Reported measurements

| composition | unit cell volume, experimental |
|---|---|
| HoMnO3 (P63cm, Z = 6, diffraction) | 372.8 Å³, or 12.43 Å³ per atom |
| Rb2O (anti-fluorite, Fm-3m, Z = 4, 298 K) | 308.9 Å³, or 25.74 Å³ per atom |
| Co (alpha, fcc, Fm-3m, 4 atoms per cell) | 44.25 Å³, or 11.06 Å³ per atom |
| Pb2BO3Br (P321, Z = 1) | 143.5 Å³, or 20.49 Å³ per atom |
| ThB4 (P4/mbm, Z = 4, diffraction) | 216.5 Å³, or 10.83 Å³ per atom |
| TiMnO3 (R-3, hexagonal axes, Z = 6, diffraction) | 326.7 Å³, or 10.89 Å³ per atom |
| Co3S4 (D7_2, Fd-3m, Z = 8) | 839.9 Å³, or 15.00 Å³ per atom |
| C11H9N2O (P-1, 46 atoms per cell, 100 K, diffraction) | 444 Å³, or 9.65 Å³ per atom |
| Ho2TeO2 (I4/mmm, Z = 2, powder X-ray diffraction) | 189 Å³, or 18.90 Å³ per atom |
| Na2BaMg(PO4)2 (P-3m1, Z = 1, X-ray diffraction) | 170.3 Å³, or 12.16 Å³ per atom |
| WSi2 (C11b, I4/mmm, Z = 2) | 79.97 Å³, or 13.33 Å³ per atom |
| C9H7FO2S (P-1, Z = 2, 293 K, diffraction) | 445.7 Å³, or 11.14 Å³ per atom |
| Ru (hcp, P63/mmc, 2 atoms per cell, 298 K) | 26.96 Å³, or 13.48 Å³ per atom |
| C14H6F2N2OS (P-1, 52 atoms per cell, 298 K, diffraction) | 602.3 Å³, or 11.58 Å³ per atom |
| Li2InAg (F-43m, 16 atoms per cell, X-ray powder diffraction) | 284.9 Å³, or 17.80 Å³ per atom |
| Nd (dhcp, P63/mmc, 4 atoms per cell, 298 K) | 136.5 Å³, or 34.13 Å³ per atom |
| Ho2InGe2 (P4/mbm, 10 atoms per cell, 120 K, diffraction) | 218.1 Å³, or 21.81 Å³ per atom |
| Sr2RuO4 (I4/mmm, Z = 2, 100 K, diffraction) | 189.7 Å³, or 13.55 Å³ per atom |
| Ba6Ni25S27 (djerfisherite type, Pm-3m, 58 atoms per cell) | 1017 Å³, or 17.54 Å³ per atom |
| Ti2Cu9B6O22 (P-1, Z = 2, diffraction) | 847.7 Å³, or 10.87 Å³ per atom |
| Cs2NaGdCl6 (elpasolite (cubic K2NaAlF6 type), Fm-3m, 40 atoms per cell, powder X-ray diffraction) | 1257 Å³, or 31.42 Å³ per atom |
| Tl4CrI6 (α, P4/mnc, Z = 2, 293 K, neutron powder diffraction) | 805.7 Å³, or 36.62 Å³ per atom |
| CdGeP2 (I-42d, Z = 4) | 355.1 Å³, or 22.20 Å³ per atom |
| BaPtP (SrSi2-type derivative, P213, Z = 4) | 278.8 Å³, or 23.24 Å³ per atom |